compound, space group, case, functional, remark, result, measured
trigonal RbTbGeBr6, #149, -, r2SCAN+rVV10, -, electron density of states mass 2.0 m_e; effective density of conduction states at 300 K 7.3e+19 per cm³; distance to the next conduction band 0.29 eV; hole mass 7.6 m_e; hole density of states mass 7.7 m_e; effective density of valence states at 300 K 5.4e+20 per cm³, -
orthorhombic CaVCrB6, #44, -0.8% biaxial strain in the (001) plane, r²SCAN, -, "density of states within about 0.2 eV of the Fermi level 0.366 states/eV per atom; energy relative to the unstrained cell 1.692 meV/atom; mean in-plane stress, positive in tension -3.670 GPa", -
Fm-3m Au(100) on P42/mnm ZnF2(110), -, -, r2SCAN+rVV10, this method failed a lab check: work of separation, work of separation 0.514 J/m², -
rhombohedral Cu3NiO6, #148, -, r2SCAN+U, -, net moment 0.2 μB per atom, -
Sb in contact with BP(110), -, -, r2SCAN with HSE06 band edges, this method failed a lab check: a barrier's change between two contacts on one III–V crystal; this method failed a lab check: a barrier's change between two nitrides or other such compounds on Si or Ge, electron barrier 1.35 eV; hole barrier 0.60 eV, -
tetragonal ordered Sn0.5Ge0.5S2, #82, 1 + 1 superlattice, r²SCAN, -, density 3.352 g/cm³; mean distance to the nearest neighbour 2.253 Å; lattice constant a 5.799 Å; lattice constant c 9.416 Å; mean distance from Ge to its 4 nearest neighbours 2.221 Å; mean distance from Sn to its 4 nearest neighbours 2.417 Å, -
monoclinic HgBiSbF8, #8, -, r2SCAN+SOC, -, hole mass (harmonic mean over directions) 2.214 m_e, -
monoclinic Ca7Ge2NbN9, #11, -, r²SCAN, -, mean Bader basin volume (Ca) 12.6 Å³; mean Bader basin volume (Ge) 9.1 Å³; mean Bader basin volume (Nb) 11.9 Å³; mean Bader basin volume (N) 17.6 Å³, -
orthorhombic La2OS2, #62, -, r²SCAN, -, energy above hull 8 meV/atom; cohesive energy 6.31 eV/atom; density 5.09 g/cm³, -
tetragonal Hf2Zr6Pd3Ag, #123, -, r²SCAN, -, plasma frequency 3.78 eV; rms Fermi velocity 4.46 ×10⁵ m/s; resistivity times mean free path 16.8 ×10⁻¹⁶ Ω m²; lowest plasma frequency 2.66 eV; highest plasma frequency 4.23 eV; resistivity times mean free path along best axis 13.3 ×10⁻¹⁶ Ω m², -
1:2 ordered perovskite barium magnesium niobate, -, -, r2SCAN shifted to the HSE06 gap, -, refractive index at long wavelengths 2.10; electronic permittivity 4.40; refractive index at 589 nm 2.15; birefringence at long wavelengths 0.022; birefringence at 589 nm 0.025; Abbe number 29, -
orthorhombic strontium tetraborate (SrB4O7), #31, -, r²SCAN, -, hole mass (along c) 2.5 m_e; hole mass (along a) 11 m_e; hole mass (along b) 12 m_e, -
amorphous Co59Ta11B30 (at.%), -, -, r²SCAN, a learned potential made the glass, density 9.80 g/cm³, -
ZrC(100)/GeS monolayer, -, -, r2SCAN+rVV10 with HSE06 band edges, "the sheet didn't stay whole; this method failed a lab check: a barrier's change between two contacts, against spectra", electron barrier 1.325 eV; hole barrier 1.075 eV, -
monoclinic ordered SrTe0.75Se0.25, #13, -, r2SCAN+rVV10, -, mean electron mass 0.37 electron masses, -
Ca5Pt3, I4/mcm, -, r²SCAN, elastically unstable, elastic constant (C11) 105 GPa; elastic constant (C12) 44.3 GPa; elastic constant (C13) 32.6 GPa; elastic constant (C33) 74.6 GPa; elastic constant (C44) -7.9 GPa; elastic constant (C66) 33.9 GPa, -
cubic Eu2FeH6, #225, -, r²SCAN, -, net moment 1.6 μB per atom, -
BaBiBSe4, C2/m, -, r2SCAN+rVV10, -, field gradient Vzz (Ba) 2.92 ×10²¹ V/m²; field gradient's asymmetry (Ba) 0.48; quadrupole coupling size (Ba) 16.7 MHz; highest NQR line (Ba) 8.65 MHz; field gradient Vzz (Bi) -43.0 ×10²¹ V/m²; field gradient's asymmetry (Bi) 0.43, -
monoclinic Na3AlCr2Se6, #12, -, r²SCAN, -, electron density of states mass 2.3 m_e; effective density of conduction states at 300 K 8.9e+19 per cm³; distance to the next conduction band of its spin 0.09 eV; distance to the conduction bottom of the other spin 0.49 eV; hole mass 1.2 m_e; hole density of states mass 1.6 m_e, -
α-Sr2VO4, #139, -1% biaxial strain in the (100) plane, PBEsol, -, volume 13 Å³ per atom, unstrained Sr2VO4 (I4/mmm): volume = 13.22 Å³/atom (diffraction)
rhombohedral Ca2TeI2, #166, -, r2SCAN+rVV10, -, field gradient Vzz (Ca) 0.082 ×10²¹ V/m²; field gradient's asymmetry (Ca) 0.00; quadrupole coupling size (Ca) 0.080 MHz; highest NQR line (Ca) 0.017 MHz; field gradient Vzz (Te) -0.42 ×10²¹ V/m²; field gradient's asymmetry (Te) 0.00, -
cubic Na2InPb, #216, -, PET-OMAD-S (machine-learned potential), -, energy of formation -0.1 eV per atom, -
monoclinic Tl2PdI4Br2, #12, -, r2SCAN+rVV10, -, energy above hull 21 meV/atom; cohesive energy 2.49 eV/atom; density 6.52 g/cm³; formation energy with spin-orbit coupling -0.458 eV/atom, -
CsLaO2, P63/mmc, -, r²SCAN, -, mean Bader charge (Cs) 0.78 e; mean Bader charge (La) 2.06 e; mean Bader charge (O) -1.42 e, -